When Na3Gd(BO3)2 (space group P21/c) is calculated with r²SCAN, the effective density of states for holes at T = 300 K is 1.5e+20 cm^-3, the spacing between the uppermost valence band and the next one of like spin is 0.00 eV and the energy spacing ΔE between the α- and β-spin valence-band tops is 0.16 eV.
We ran PET-OMat-S (machine-learned potential) on Ti4Rh2Pt2Cu3AgAl4 (space group I-42m) and found that its mean atomic volume is 14.7 Å³ per atom.
We ran r2SCAN+D3(BJ) on C6H8N8O8 (space group C2/m) (under an applied pressure of 3 GPa) and found that its a-axis length is 11.48 Å, its lattice parameter b is 9.686 Å, its cell length c is 4.908 Å, its ρ is 2.109 g cm⁻³ and its average distance from each atom to its closest neighbor is 1.196 Å. When C6H8N8O8 (C2/m) is measured, a = 12.194, b = 9.883, c = 5.213 Å (294 K, X-ray diffraction, on the paper's own axes).
When cobalt iron oxide (Co5FeO12) (space group C2/m) is calculated with r2SCAN+U+rVV10, the energy above the convex hull is 214 meV/atom and the ρ is 5.06 g cm⁻³.
When palladium indium telluride (Pd8InTe2) (space group C2/m) is calculated with r²SCAN, the C46 is -5.9 GPa.
We ran PBEsol on a nickel atom occupying a copper lattice site (next to 4 Au, 4 Cu and 4 Zn) in Au-Cu-Zn compound Au2Cu3Zn3 (space group Pmmm) (1/12 substitution) and found that its energy of substitution is 0.03 eV.
We ran r2SCAN shifted to the HSE06 gap on TiOF2 (space group P4/mmm) and found that its calculated absorption edge offset above Eg is 0.19 eV, its direct absorption onset at α = 10 μm⁻¹ is 4.06 eV, its absorption coefficient at 589 nm from direct transitions is 0.00 per μm and its ideal solar conversion efficiency of a 0.5 micron thick PV cell without phonon-assisted absorption is 0.0 %.
We ran r2SCAN+rVV10 on a neutral Cd vacancy in HgCd3Te4 (space group P-4m2) (site 2f at 0.5 0.5 0.25, Cd-rich) and found that its energy of formation with atoms fixed at their unrelaxed positions is 2.97 eV and its net magnetic moment change Δμ is 0.0 μ_B.